First-principles data

r²SCAN gives trigonal Pb3Sn3S4Se2 (P3m1) (uniaxial strain ∥ [0001]: +2%) (remark: without LO-TO splitting) a top zone-centre optical mode of 235 cm⁻¹.
r2SCAN+D3(BJ) gives HfSSe (P3m1) (at 1.5 GPa) (remark: without LO-TO splitting) a top zone-centre optical mode of 332 cm⁻¹.
In the lab, unstrained IrO2 (rutile, P42/mnm) shows a highest zone-centre phonon of 752 cm⁻¹ (Raman scattering). r²SCAN gives IrO2 (P42/mnm) (+2.25% shear strain between [100] and [001]) (remark: without LO-TO splitting) a top zone-centre optical mode of 755 cm⁻¹.
In the lab, SrO2 (I4/mmm) shows a highest zone-centre phonon of 865 cm⁻¹ (powder, Raman). GGA-PBEsol predicts that orthorhombic SrO2 (Cmcm) (remark: without LO-TO splitting) has a top zone-centre optical mode of 900 cm⁻¹.
r²SCAN gives Nb5Mo3 (P4/mmm) (+2% biaxial strain in the (100) plane, other dimensions held) (remark: without LO-TO splitting) a top zone-centre optical mode of 232 cm⁻¹.
HSE predicts that monoclinic VRh (P2/m) (remark: without LO-TO splitting) has a top zone-centre optical mode of 308 cm⁻¹.
LDA predicts that orthorhombic AgHS (Aem2) (-1.5% equibiaxial strain in (100)) (remark: doubtful: it relaxed to a cell whose proportions differ from the given one's by over 8%; without LO-TO splitting) has a top zone-centre optical mode of 2106 cm⁻¹.
r²SCAN predicts that cubic Ag2Zn2F7 (Fd-3m) (remark: has imaginary modes; without LO-TO splitting) has a top zone-centre optical mode of 486 cm⁻¹.
GGA-PBEsol gives tetragonal Na2Bi2O2SSe (P4mm) ([001] axis strained by +1.5%, remaining dimensions unchanged) (remark: without LO-TO splitting) a top zone-centre optical mode of 432 cm⁻¹.
GGA-PBEsol gives cubic HfCo5 (F-43m) (remark: without LO-TO splitting) a top zone-centre optical mode of 386 cm⁻¹.
r²SCAN predicts that monoclinic AgZn(SO4)2 (C2/m) (remark: has imaginary modes; without LO-TO splitting) has a top zone-centre optical mode of 1190 cm⁻¹.
EAM (force field) predicts that Mg2CuAl (P63/mmc) (remark: without LO-TO splitting) has a top zone-centre optical mode of 306 cm⁻¹.
non-SCC DFTB (tight binding) gives Si5C3 (R3m) (+1% uniaxial strain along [0001]) (remark: doubtful: it relaxed to a cell whose proportions differ from the given one's by over 8%; without LO-TO splitting) a top zone-centre optical mode of 1013 cm⁻¹.
SevenNet-l3i5 (machine-learned potential) gives tetragonal CaMg5La4 (P4/mmm) (remark: without LO-TO splitting) a top zone-centre optical mode of 168 cm⁻¹.
GGA-PBEsol gives tetragonal AgHfPd2 (P4/mmm) (remark: without LO-TO splitting) a top zone-centre optical mode of 188 cm⁻¹.
rVV10 gives hexagonal WMo3Se8 (P-6m2) (uniaxial strain ∥ [11-20]: -0.75%) (remark: without LO-TO splitting) a top zone-centre optical mode of 331 cm⁻¹.